## CsCl-type LiAg [Pm-3m, No. 221]
GGA-PBEsol results
electrical resistivity at 300 K: 7 micro-ohm cm

## KAu2Si2 [I4/mmm, No. 139]
GGA-PBEsol results
formation energy: -0.2 eV atom⁻¹

## ordered Al0.5Ga0.5N [R-3m, No. 166], on the lattice of ScGaN2
HSE results
computed minimum direct energy gap: 2.744 eV

## lanarkite-type Pb2MoO5, Tl_Pb defect
r²SCAN results
acceptor-related photoluminescence bandwidth (room temperature): 0.59 eV
Huang-Rhys factor of the defect: 22.6

## CsTaOF4 [P4/m]
r2SCAN+rVV10 results
total magnetic moment per atom: 0.0 μB per atom

## MoAl2 [P6222]
r²SCAN results
density: 5.46 g/cm³
signed distance to the hull of all other phases (positive above): 186 meV/atom
atomization energy per atom: 4.44 eV atom⁻¹
density of states at the Fermi energy: 0.64 per eV per atom

## LuHg2 [P6/mmm]
r2SCAN+rVV10 results
formation energy: -0.4 eV atom⁻¹

## CdCl2 [P4/nmm, No. 129]
HSE06+D3 results
computed bandgap energy: 3.2 eV
experiment: CdCl2 (R-3m): band gap = 6.4 eV (single crystal, near-normal-incidence reflectance)

## HfNiGe [F-43m, No. 216], -2.4% biaxial strain in the (001) plane
GGA-PBEsol results
volume: 16 Å3/atom

## Pt5Al2B [I-42m, No. 121]
r²SCAN results
total magnetic moment per atom: 0.0 μB per atom

## Cs2PtH6 [Fm-3m, No. 225]
HSE results
computed bandgap energy: 4.9 eV

## ScSbSTe2 [R3m, No. 160]
PBE+D3(BJ) results
remark: without LO-TO splitting
highest-frequency Γ mode without LO–TO splitting: 267 cm-1

## c-BN:Be ([Be] = 10^19.3 cm⁻³, growth temperature 1700 °C, anion share 1)
VASP (PBEsol) results
acceptor energy level: 0.174 eV

## CsCuZn2Se3 [P222_1, No. 17]
HSE results
computed Eg^dir: 2.84 eV

## WMoS3Se [P3m1], neutral S-on-Mo antisite (next to 6 S), 36-atom cell, from the pure elements
GGA-PBE results
remark: doubtful: it includes the strain energy of another functional's geometry
ΔEf: 6.1 eV

## YMoBO6 [P2_1, No. 4]
HSE results
computed Eg^dir: 4.91 eV

## tetragonal SiS2 [I-42d, No. 122]
HSE results
computed Eg^dir: 4.33 eV

## DyMoO4 [I4_1/a, No. 88]
r²SCAN results
remark: 4f moments left out; the magnetic order is undecided
maximum local moment m_max: 0.45 μ_B
magnetization: 0.16 T
energy of the lowest non-ferromagnetic order relative to the ferromagnetic state: -2 meV per magnetic atom

## AuCu3-type YbTl3
isotropic Eliashberg theory in PBEsol results
isotropic Eliashberg Tc: 0.3 K

## B2 NiAl [Pm-3m]
GGA-PBEsol results
density of states within about 0.4 eV of the Fermi energy: 0.425 states/eV per atom
VRH shear modulus G: 79.21 GPa
Young's modulus (Voigt–Reuss–Hill average): 206.2 GPa
c11: 224.1 GPa
c12: 147.5 GPa
c44: 128.3 GPa
experiment: shear modulus = 70 GPa (single crystal, aggregate average of measured single-crystal constants), Young's modulus = 190 GPa, C11 = 211.5 GPa (B2), C12 = 135.4 GPa (single crystal), C44 = 112.1 GPa (B2)

## BaBiSe2F [P4/nmm, No. 129]
G₀W₀@HSE06 results
minimum direct G0W0 band gap (HSE06 starting point): 1.33 eV
G0W0 offset of the lowest direct gap above the band gap (HSE06 starting point): 0.00 eV

## Ac2Cu2Se [R-3m, No. 166]
PBEsol with the coupling to phonons results
γ: 9.70 mJ/(mol K²)

## PON [P1, No. 1]
r2SCAN+rVV10 results
density: 2.26 g/cm³
signed distance to the hull of all other phases (positive above): 76 meV/atom
atomization energy per atom: 4.98 eV atom⁻¹

## TaNb2C3 [P6_3/mmc, No. 194]
linear response in PBEsol results
electron-phonon coupling strength: 0.77

## Ca2(CN2)F2 [P-3m1, No. 164]
HSE results
remark: without LO-TO splitting
highest-frequency Γ mode without LO–TO splitting: 2182 cm-1

## CsCl-type NiBe
PET-OMAD-S (machine-learned potential) results
vL (polycrystal): 6.711 km s⁻¹
isotropic aggregate VS: 3.643 km s⁻¹
θD from the mean sound velocity: 589.9 K

## KTlWO4 [P-1, No. 2]
r²SCAN results
total magnetic moment per atom: 0.0 μB per atom

## wurtzite GeC [P6_3mc, No. 186]
WC results
hole conductivity effective mass (directional harmonic mean): 0.453 m_e

## PtCo3Si4 [R3, No. 146]
GFN1-xTB (tight binding) results
VRH shear modulus G: 50.83 GPa
Young's modulus (Voigt–Reuss–Hill average): 136.8 GPa
c11: 224.5 GPa
c12: 125.2 GPa
c13: 111.6 GPa
c33: 189.3 GPa

## Li2HfO3 [C2/c, No. 15]
r²SCAN results
remark: without LO-TO splitting
highest-frequency Γ mode without LO–TO splitting: 755 cm-1

## Sn2SiSF6 [P1, No. 1]
HSE results
computed bandgap energy: 3.5 eV

## LiAgF4 [I4/mcm]
r²SCAN results
ion-clamped dielectric constant: 3.12
lowest optical phonon frequency: -28 cm-1
top of the phonon spectrum at Γ with the LO–TO correction applied: 609 cm-1